{"compound": "monoclinic Na₃Nb₅O₁₀", "space_group": "C2", "method": "r2SCAN meta-GGA", "net spin moment [Bohr magnetons per atom]": 0.0}
{"compound": "hexagonal LaCrO₃", "space_group": "P6₃/mmc", "method": "DFT-LDA", "average DOS within approximately ±0.2 eV of the Fermi level [states/eV per atom]": 0.656, "spin polarization near EF [%]": 100, "maximum spin magnetic moment on a single atom [μ_B]": 3.104, "measured": "LaCrO3 (Pnma): ordered moment = 2.8 μB (powder, for Cr, neutron diffraction)"}
{"compound": "α-Cd₃TeO₆", "method": "r²SCAN+rVV10", "density ρ [g cm⁻³]": 7.51, "formation energy ΔEcp relative to the most competing phases [meV/atom]": -55, "cohesive energy of the solid [eV atom⁻¹]": 3.73}
{"compound": "TlBi2O4I", "space_group": "P4/mmm", "method": "r²SCAN+rVV10", "rigidity modulus [GPa]": 17, "E [GPa]": 47}
{"compound": "orthorhombic LiAlS₂", "space_group": "Pna2₁", "method": "HSE06 hybrid DFT", "calculated bandgap energy [eV]": 5.3}
{"compound": "rhombohedral NiGeTe", "space_group": "R3̄m", "method": "r²SCAN+rVV10", "density ρ [g cm⁻³]": 7.53, "cohesive energy of the solid [eV atom⁻¹]": 4.00, "DOS at the Fermi level [per eV per atom]": 0.477}
{"compound": "wurtzite CdS", "space_group": "P63mc", "system": "at 4.5 GPa", "method": "PET-OMAD-S (machine-learned potential)", "volume per atom [Å^3/atom]": 23, "measured": "CdS (P63mc) at ambient pressure: volume = 25.12 Å³/atom (diffraction)"}
{"compound": "cubic TaOs₂Zn", "space_group": "Fm3̄m", "method": "GGA-PBE", "net spin moment [Bohr magnetons per atom]": 0.0}
{"compound": "Hf2TaWN2", "space_group": "P4mm", "method": "revPBE", "formation energy per atom [eV atom⁻¹]": -0.3}
{"compound": "trigonal Ca₄Mg₂N₃", "space_group": "P3̄m1", "method": "r2SCAN meta-GGA", "net spin moment [Bohr magnetons per atom]": 0.0}
{"compound": "Ga5AlP3As3", "space_group": "Pm", "system": "neutral As vacancy (site 2 of 3), 24-atom cell, from the pure elements", "method": "PBE+D3(BJ)", "remark": "doubtful: it includes the strain energy of another functional's geometry", "energy of formation [eV]": 3.4}
{"compound": "In2PAs", "space_group": "P-4m2", "method": "GGA-PBEsol", "volume per atom [Å^3/atom]": 27}
{"compound": "monoclinic SnS₂O₇", "space_group": "C2", "method": "GGA-PBE", "density ρ [g cm⁻³]": 2.76, "formation energy ΔEcp relative to the most competing phases [meV/atom]": 46, "cohesive energy of the solid [eV atom⁻¹]": 4.35}
{"compound": "matlockite-type BaFCl", "space_group": "P4/nmm", "system": "at 3 GPa", "method": "HSE06@PBE", "calculated bandgap energy [eV]": 6.7}
{"compound": "perovskite KMgF₃", "space_group": "Pm3̄m", "method": "HSE06@PBE", "calculated bandgap energy [eV]": 9.6}
{"compound": "cubic V₂TcRu", "space_group": "Fm3̄m", "method": "GGA-PBEsol", "density ρ [g cm⁻³]": 9.45, "DOS at the Fermi level [per eV per atom]": 1.07}
{"compound": "monoclinic Na₂Ti₂O₄(OH)₂·H₂O", "space_group": "P2", "method": "the Bethe-Salpeter equation (on r²SCAN's bands)", "BSE binding energy of the lowest singlet exciton [eV]": 1.060, "splitting between the lowest singlet and the lowest bright exciton [meV]": 343, "energy spacing from the lowest singlet exciton (S1) to the first nondark one [meV]": 23, "total oscillator strength per unit volume of the lowest-energy bright exciton [per nm³]": 0.19, "polarization-maximized oscillator strength of the lowest bright excitonic transition [per nm³]": 0.6, "ΔEST [meV]": 60.6}
{"compound": "cubic Al₂Sn", "space_group": "Fm3̄m", "method": "r²SCAN+D3(BJ)-ATM", "lowest optical-branch frequency at the BZ center (negative for an imaginary mode) [cm⁻¹]": 163.5}
{"compound": "orthorhombic KCuVSe₃", "space_group": "Cmcm", "method": "r2SCAN meta-GGA", "density ρ [g cm⁻³]": 4.76, "formation energy ΔEcp relative to the most competing phases [meV/atom]": 75, "cohesive energy of the solid [eV atom⁻¹]": 3.71, "DOS at the Fermi level [per eV per atom]": 0.63}
{"compound": "tetragonal Pb₂MgSe₂Te", "space_group": "I4/mmm", "method": "PET-MAD-S 1.6 (machine-learned potential)", "isotropic shear modulus μ (Hill approximation) [GPa]": 17.01, "polycrystalline Young's modulus (Hill) [GPa]": 45.60, "c11 [GPa]": 81.50, "c12 [GPa]": 43.99, "c13 [GPa]": 18.19, "c33 [GPa]": 104.1}
{"compound": "tetragonal NpSi₂", "space_group": "I4₁/amd", "method": "r2SCAN meta-GGA", "net spin moment [Bohr magnetons per atom]": 0.0}
{"compound": "tetragonal HfTaCo₄", "space_group": "P4/mmm", "method": "r2SCAN meta-GGA", "density ρ [g cm⁻³]": 11.90, "cohesive energy of the solid [eV atom⁻¹]": 5.68, "DOS at the Fermi level [per eV per atom]": 0.52}
{"compound": "monoclinic BaLaMgSbO₆", "space_group": "P2₁/m", "method": "HSE06 hybrid DFT", "calculated bandgap energy [eV]": 5.2}
{"compound": "tetragonal Tm₂Pd₂Pb", "space_group": "P4/mbm", "method": "GGA-PBE", "volume per atom [Å^3/atom]": 22, "measured": "volume = 21.30 Å³/atom (diffraction)"}